formula	symmetry	system	theory	result	expt.
Ga2B3N3P2	I-4m2	pressurized to 6 GPa	PBEsol	cell length a 2.854 Å; lattice parameter c 23.82 Å; mass density 4.722 g/cm3; average nearest-neighbour interatomic distance 1.762 Å; minimum first-shell distance around B 1.641 Å; longest B–X distance (X = first-shell neighbor) 1.854 Å	-
SiSe2	Ibam	-	HSE06+D3	cell length a 5.890 Å; b lattice parameter 10.43 Å; lattice parameter c 5.853 Å; mass density 3.436 g/cm3; average nearest-neighbour interatomic distance 2.275 Å; minimum first-shell distance around Se 2.275 Å	a = 5.998 Å (structure determination, on the paper's own axes), density = 3.65 g/cm³
SnGa4Pd3Ba2	C222	-	PBEsol	cell length a 6.283 Å; b lattice parameter 6.327 Å; lattice parameter c 10.84 Å	-
P-phase NbNaO3	-	-	rVV10	cell length a 5.546 Å; b lattice parameter 5.624 Å; lattice parameter c 15.620 Å	a = 3.915 Å (perovskite, on the paper's own axes)